* GaBAs₂ (Cm): DFT-LDA calculated bandgap energy 0.21 eV
* AgPSe₃ (C2/m), conduction electrons: HSE06 + spin-orbit coupling thermoelectric power at 600 K and a carrier density of 1e+18 cm⁻³ -672 μV/K, thermoelectric power at 600 K and a carrier density of 1e+19 cm⁻³ -474 μV/K, thermoelectric power at 600 K and a carrier density of 1e+20 cm⁻³ -285 μV/K, thermoelectric power at 600 K and a carrier density of 1e+21 cm⁻³ -122 μV/K
* CuNO3 (R-3c): r²SCAN C11 130 GPa, C12 80.6 GPa, C13 52.8 GPa, C33 93.2 GPa, C44 15.6 GPa, C14 -2.4 GPa
* Sc2Ni3Ga (P63/mmc): r²SCAN spectral width of the indefinite-permittivity range 0.00 eV, average interband contribution to Im(ε) in the 800–2500 nm range 38
* 3C-GeC: PET-OMAD-S (machine-learned potential) volume 11.9 Å^3/atom
* Ti₈SnBi₂ (C2/m): r²SCAN average Bader charge of Ti 0.53 e, average Bader charge of Sn -1.44 e, average Bader charge of Bi -1.40 e
* Sc2VO4(AsO4) (I-4m2): r²SCAN number of 4p electrons per arsenic atom in filled states 1.2, VBM-referenced center of mass of the occupied As 4p partial DOS -4.67 eV, number of 2p electrons per oxygen atom in filled states 4.9, VBM-referenced center of mass of the occupied O 2p partial DOS -2.17 eV
* CaPtGe₂ (Immm): r²SCAN free-carrier plasma energy without interband screening 3.70 eV, smallest principal Drude plasma energy ħω_p 2.57 eV, first (lowest) plasmon energy 15.74 eV, solar absorptance αs (opaque) 47 %, luminous transmittance T_lum for a 10 nm thin film 30 %, spectral width of the indefinite-permittivity range 0.00 eV
* Ti₆Sb₂S (P6̄2m): r²SCAN C11 210 GPa, C12 103 GPa, C13 98.0 GPa, C33 171 GPa, C44 75.0 GPa
* PtRhCuAl₃ (I4/mmm): HSE volume 13.6 Å^3/atom
* V₂GeO₆ (C2/m), no spin: HSE calculated bandgap energy 0.00 eV
* BiTiNbO₆ (P1): r²SCAN hole mass 21° off the (010) normal 0.85 mₑ, effective hole mass along a direction 19° from the a axis 2.8 mₑ, hole effective mass along a direction 17° from [101̄] 4.1 mₑ
* MnPtS₄ (C2/m): r2SCAN+rVV10 formation energy relative to the convex hull 28 meV/atom, atomization energy per atom 4.24 eV per atom, ρ 5.56 g cm⁻³, ΔHf (incl. SOC) -0.596 eV per atom
* Rh₂IrCu (P4/mmm): r²SCAN reflectivity at 450 nm 73 %, reflectivity at 550 nm 77 %, reflectivity at 633 nm 78 %, reflectivity at 650 nm 78 %
* Sr₂TeBr₂ (R3̄m), +0.75% uniaxial strain along [0001]: r2SCAN+D3(BJ) frequency of the lowest Γ-point optical mode (negative values denote imaginary frequencies) 54.43 cm⁻¹
* NiSn (P6₃/mmc): PET-OMat-S (machine-learned potential) volume 17.4 Å^3/atom; vs lab value: volume 18.18 Å³/atom (diffraction)
* ZnTi₄N₃ (P6₃/mmc): r²SCAN number of 3d electrons per zinc atom in filled states 9.9, occupied Zn 3d band center relative to the Fermi level -6.88 eV, number of 3d electrons per titanium atom in filled states 2.6, occupied Ti 3d band center relative to the Fermi level -3.06 eV, number of 2p electrons per nitrogen atom in filled states 4.2, occupied N 2p band center relative to the Fermi level -5.50 eV
* Ga₂Al₂As₂O₉ (Pbam), arsenic on the gallium site: r2SCAN with HSE06 band edges (remark: further charges may be stable) luminescence band width at 300 K for capture of an electron by the defect with charge +2 0.76 eV
* Ti₅NbFe₆ (Immm): r²SCAN number of 3d electrons per titanium atom in filled states 2.9, occupied Ti 3d band center relative to the Fermi level -1.96 eV, number of 4d electrons per niobium atom in filled states 4.4, occupied Nb 4d band center relative to the Fermi level -2.71 eV, number of 3d electrons per iron atom in filled states 6.9, occupied Fe 3d band center relative to the Fermi level -2.11 eV
* TiMo₂ (Cmmm), on the lattice of TiNb2: r²SCAN (remark: without LO-TO splitting) highest optical phonon frequency at Γ 216 cm⁻¹
* K₂Sn₂Ge₂O₇ (P3̄m1): r2SCAN shifted to the HSE06 gap energy at which direct absorption first reaches 1 per micrometre 4.06 eV, calculated absorption edge offset above Eg 0.75 eV, energy at which direct absorption first reaches 10 per micrometre 4.13 eV, absorption coefficient at 589 nm from direct transitions 0.00 per μm, η_max of an ideal 0.5 μm thick solar cell (direct transitions only) 0.0 %
* MoTe₂ (P6̄m2): r²SCAN powder d_eff 4.69 pm/V, d_max for E(2ω) ∥ E(ω) 6.80 pm/V, Miller's delta 0.002 pm/V
* AgZn2AlTe4 (I-42m), neutral Te vacancy, Te-rich: r2SCAN+rVV10 unrelaxed defect formation energy 4.22 eV, change in net magnetic moment 0.0 μ_B
* Fe2O3 (C2/c): r2SCAN+U μ_0M_s 0.00 T, FM stabilisation energy against the most favourable competing order -260 meV per magnetic atom; vs lab value: Fe2O3 (maghemite): saturation magnetisation 0.478 T (300 K)